compound & symmetry & system & functional & remark & result & experiment \\
\hline
CsTi3Bi5 & P6/mmm & - & PBEsol & - & formation energy per atom -0.3 eV/atom & - \\
InS & #12 & - & r2SCAN+rVV10 & - & total magnetic moment per atom 0.0 μB per atom & - \\
Cu$_3$Ni$_2$O$_5$ & #1 & - & r2SCAN & - & total magnetic moment per atom 0.0 μB per atom & - \\
Tl$_2$O & #166 & - & r2SCAN+rVV10 & - & formation energy per atom -0.7 eV/atom & Tl2O (anti-CdCl2 type, R-3m): formation enthalpy -179 kJ/mol \\
AuCd & #83 & no spin & r2SCAN & - & density 13.63 g cm⁻³; cohesive energy per atom 2.46 eV/atom; DOS(E$_F$) 0.22 per eV per atom & AuCd (trigonal, P31m): density 14.02 g/cm³ (298 K, X-ray density, X-ray diffraction) \\
BaPd & Cmcm & - & PET-OMAD-S (machine-learned potential) & - & mean atomic volume 29 A^3/atom & - \\
CeNBr & #129 & - & r2SCAN & - & mean atomic volume 22 A^3/atom & - \\
quartz (SiO$_2$) & #152 & -3% biaxial strain in the (0001) plane, other dimensions held & PBEsol & - & static ε$_r$ 5 & unstrained SiO2 (quartz, P3121): static permittivity 4.6 (at 1 kHz) \\
ZnGeN$_2$ & #166 & +2.4% biaxial strain in the (0001) plane & PBE & - & electron effective mass 0.54 m₀ & - \\
PbZrCl2 & P-3m1 & - & r2SCAN+rVV10 & - & mean atomic volume 25 A^3/atom & - \\
WSi$_3$C$_4$ & #156 & - & PET-MAD-S 1.6 (machine-learned potential) & - & min. optical phonon freq. at Γ (imag. as negative) 108.8 cm-1 & - \\
Al & #141 & - & PW91 & - & ρ$_{0λ}$ within the basal plane 5.158 10⁻¹⁶ Ω m²; c-axis resistivity–mean free path product 4.323 10⁻¹⁶ Ω m² & - \\
rocksalt RbBr & - & at 1.5 GPa & PBE & doubtful & mean linear expansion coefficient α at 300 K 25.41 ppm/K; thermodynamic Grüneisen parameter γ$_{th}$ at 300 K 1.381 & RbBr (Fm-3m) at ambient pressure: linear thermal expansion coefficient 39 10⁻⁶/K (295 K, compiled room-temperature measurements); RbBr (rock-salt, Fm-3m) at ambient pressure: Grüneisen parameter 1.45 (single crystal, 270 K, from measured expansion, with interpolated compressibility) \\
Ba$_2$PtIrN$_2$ & #47 & - & r2SCAN & - & density 9.17 g cm⁻³; E$_{hull}$ (compound itself excluded from the hull) -8 meV/atom; cohesive energy per atom 5.13 eV/atom; DOS(E$_F$) 0.29 per eV per atom & - \\
AgSnSbSe$_3$ & #31 & - & r2SCAN with spin-orbit coupling & - & VBM spin splitting (r2SCAN) 0.000 meV; α$_R$ (VBM, r2SCAN) 0.05 eV Å; r2SCAN spin splitting at the conduction band minimum 91 meV; CBM Rashba splitting parameter calculated with r²SCAN 0.38 eV Å; single-axis share of the spin texture at the conduction band minimum in r²SCAN 71 % & - \\
fluorite CaF$_2$ & - & +2.4% biaxial strain in the (001) plane & PBEsol & - & static ε$_r$ 9 & unstrained CaF2 (Fm-3m): static permittivity 6.47 \\
Cu3Au-type Pt$_3$Zn & - & - & PBEsol & - & mean atomic volume 15 A^3/atom & volume 14.75 Å³/atom (diffraction) \\
ThGa$_2$C$_2$ & #164 & - & r2SCAN, for the best-conducting or the mean polarisation & - & lowest plasmon energy ħω_p (highest-conductivity or averaged polarization) 1.53 eV & - \\
Li$_2$ZrF$_6$ & #162 & - & r2SCAN+rVV10 & the crystal is unstable & reaction energy for hydrolysis to HF 0.77 eV per H₂O & - \\
AgMnF3 & R3m & - & r2SCAN+U & - & density 5.12 g cm⁻³ & - \\
KAlTe$_2$ & #140 & - & HSEsol & - & mean atomic volume 31 A^3/atom & - \\
LaAl$_2$Ge$_2$ & #164 & +1% uniaxial strain along [0001] & PBEsol & - & average DOS within approximately ±0.2 eV of the Fermi level 0.371 states/eV per atom; direction-averaged Drude plasma frequency 4.381 eV; ab-plane unscreened plasma frequency 5.139 eV; unscreened plasma frequency along c 2.178 eV; direction-averaged ρλ 17.61 10⁻¹⁶ Ω m²; ρ$_{0λ}$ within the basal plane 13.11 10⁻¹⁶ Ω m² & - \\
Na$_2$Te & #225 & - & PBE+D3(BJ) & - & mean atomic volume 31 A^3/atom & volume 32.42 Å³/atom (diffraction) \\
BC$_4$N & #156 & - & r2SCANh & - & computed VBM–CBM gap 4.0 eV & - \\